Calculated properties

We ran MACE-MPA-0 (machine-learned potential) on Sc4Au3Cu (space group P4/mmm, No. 123) (-0.75% biaxial strain in the (001) plane) and found that its volume is 19 Å³/atom. We ran r2SCAN on ScZr2Mn (space group I4/mmm) and found that its bulk modulus is 74 GPa. We ran HSE06 on Ba2CaGaTe5 (space group Cmc2_1, No. 36) and found that its sizes of the largest moments within atomic spheres (Te) is 0.35 μB. When CuCr4GeS8 (space group F-43m) is calculated with r2SCAN, the rms displacement along one axis at 0 K (Cu) is 0.048 Å, the rms displacement along one axis at 0 K (Cr) is 0.041 Å, the rms displacement along one axis at 0 K (Ge) is 0.041 Å and the rms displacement along one axis at 0 K (S) is 0.048 Å. When a trigonal SnSe2(0001)/cubic GaAs(111)B heterostructure is calculated with r2SCAN+rVV10 with HSE06 band edges, the valence offset (film less substrate) is -0.959 eV and the conduction offset (film less substrate) is -0.996 eV. We ran r2SCAN on La12Co6In (space group Im-3, No. 204) and found that its electrons outside the atoms per formula unit is 0.61. We ran r2SCAN on In2NSb (space group P3m1, No. 156) and found that its lattice constant a is 3.496 Å, its lattice constant c is 17.01 Å, its density is 6.740 g/cm³ and its mean distance to the nearest neighbour is 2.492 Å. We ran PBEsol on Ti2NbRh3 (space group P4/mmm, No. 123) (remark: without LO-TO splitting) and found that its highest zone-center phonon frequency is 288 cm-1. We ran r2SCAN+rVV10 on C12H14N6Ni (space group P-1) and found that its electrons per atom (filled shells, Ni 3d) is 8.6, its band centre from the valence band top (filled shells, Ni 3d) is -1.53 eV, its electrons per atom (filled shells, C 2p) is 2.7, its band centre from the valence band top (filled shells, C 2p) is -4.73 eV, its electrons per atom (filled shells, N 2p) is 3.7 and its band centre from the valence band top (filled shells, N 2p) is -4.80 eV. When Ga3O3(PO4) (space group R3m, No. 160) (at 600 K) is calculated with r2SCAN, the median free path (heat carriers) is 14 nm, the median speed (heat carriers) is 3.4 km/s and the median lifetime (heat carriers) is 4.1 ps. When a Ti atom occupying a Ta lattice site (Ti(Ta)) in α-BiTaO4 (in the growth that favours it most) is calculated with r2SCAN with HSE06 band edges (remark: further charges may be stable), the formation energy with Fermi level at valence band top (charge -1) is 2.50 eV. We ran PBEsol on Mn2CoMoO6 (space group R3, No. 146) and found that its theoretical band gap is 0.0 eV. We ran r2SCAN+rVV10 with HSE06 band edges on hexagonal TaS2(0001) deposited on monoclinic SrSiO3(10-1) (remark: this method failed a lab check: a barrier's change between two metals on one substrate) and found that its electron barrier is 3.63 eV and its hole barrier is 2.82 eV. We ran r2SCAN on HoS (space group Fm-3m) and found that its unscreened plasma energy of free electrons is 7.21 eV, its lowest plasmon is 3.16 eV, its width of clear window above plasmon is 0.00 eV, its plasmonic quality −ε1/ε2 at 633 nm is 4.9, its sunlight absorbed by an opaque piece is 18 % and its daylight through a 10 nm film is 75 %. When Ag3PS4 (space group P-43n, No. 218) is calculated with r2SCAN (remark: has imaginary modes; without LO-TO splitting), the highest zone-center phonon frequency is 526 cm-1. We ran PET-MAD-S 1.6 (machine-learned potential) on Ba2SrPbTe4 (space group P2/m, No. 10) and found that its lowest optical phonon at the zone centre (negative if imaginary) is 32.84 cm⁻¹. We ran r2SCAN on Ba2LaSbO6 (space group C2/m, No. 12) and found that its quadrupole coupling size (La) is 13.6 MHz, its highest NQR line (La) is 2.74 MHz, its field gradient Vzz (Sb) is -0.28 ×10²¹ V/m², its field gradient's asymmetry (Sb) is 0.73, its quadrupole coupling size (Sb) is 3.62 MHz and its highest NQR line (Sb) is 1.00 MHz. When cotunnite PbCl2 (space group Pnma) is calculated with GW (G₀W₀@r2SCAN), the theoretical smallest direct gap is 4.703 eV. When it is measured, the band gap is 4.86 eV (probably a direct gap, at an unstated temperature, from optical spectra, on microcrystals embedded in NaCl). When RbIn4Br5 (space group I4/m, No. 87) is calculated with r2SCAN+rVV10 shifted to the HSE06 gap, the refractive index at long wavelengths is 2.26, the electronic permittivity is 5.11, the refractive index at 589 nm is 2.53, the birefringence at long wavelengths is 0.040, the birefringence at 589 nm is 0.119 and the onset of direct absorption at 1 per μm is 2.26 eV. We ran r2SCAN on MnCoGa (space group I4mm) and found that its net magnetic moment is 1.7 μB/atom. When TiCo (space group Pm-3m, No. 221) is calculated with PBEsol (remark: the magnetic order is undecided), the largest atomic moment is 0.76 μB, the magnetisation is 0.33 T, the size of the spin polarisation at Fermi level is 19 % and the lead of parallel spins over the best other order is 0.0 meV per magnetic atom. When Ti3C2Sb (space group P6_3/mmc, No. 194) is calculated with r2SCAN, the nearest neighbours (Ti–C) is 2.11 Å and the nearest neighbours (Ti–Sb) is 2.90 Å. We ran r2SCAN+rVV10 with HSE06 band edges on a H interstitial defect (H(i)) in Sn2O3 (space group R-3, No. 148) and found that its zero phonon line (electron capture at charge 0) is 1.78 eV, its relaxation energy (electron capture at charge 0) is 0.79 eV, its mean phonon energy (electron capture at charge 0) is 33 meV, its lower bound on the Huang Rhys factor (electron capture at charge 0) is 23.6, its classical barrier to nonradiative capture (electron capture at charge 0) is 0.31 eV and its emission peak if radiative (electron capture at charge 0) is 0.99 eV. We ran PET-MAD-S 1.6 (machine-learned potential) on Ba2La2Zr3TiN10 (space group I4mm) and found that its bulk modulus is 135 GPa. When Cu2HgI3Br (space group Cm, No. 8) is calculated with r2SCAN+rVV10, the energy above hull is 22 meV/atom, the cohesive energy is 2.40 eV/atom, the density is 6.01 g/cm³ and the formation energy with spin-orbit coupling is -0.273 eV/atom. When Tb4N2Se3 (space group C2/m) is calculated with r2SCAN, the elastic constant (C44) is 45.3 GPa, the elastic constant (C55) is 24.0 GPa, the elastic constant (C66) is 59.4 GPa, the elastic constant (C15) is -16.7 GPa, the elastic constant (C25) is -9.1 GPa and the elastic constant (C35) is -6.6 GPa. When AgInTeS4 (space group Imma, No. 74) is calculated with r2SCAN, the theoretical least direct gap is 1.10 eV and the theoretical band gap with spin-orbit coupling is 0.82 eV. When Ag2MgZr2F14 (space group C2/m, No. 12) is calculated with r2SCAN (remark: has imaginary modes), the most imaginary phonon frequency is -22 cm-1, the highest phonon frequency is 657 cm-1 and the highest longitudinal phonon frequency at gamma is 654 cm-1. When CaGa2As2 (space group R-3m) is calculated with r2SCAN, the rms displacement along one axis at 298 K (Ca) is 0.101 Å, the rms displacement along one axis at 298 K (Ga) is 0.094 Å and the rms displacement along one axis at 298 K (As) is 0.085 Å. We ran r2SCAN on Sm2Pd2In (space group P4/mbm, No. 127) and found that its volume is 23 Å³/atom. When Ruddlesden–Popper antiperovskite Li7O2Br3 is calculated with r2SCAN, the r2SCAN gap without the coupling is 5.28 eV. When La2RuIr3As4 (space group P-4m2, No. 115) is calculated with r2SCAN, the colour CIELAB (L*) is 73, the colour CIELAB (a*) is 0.00, the colour CIELAB (b*) is 3 and the colour CIELAB (C*) is 3.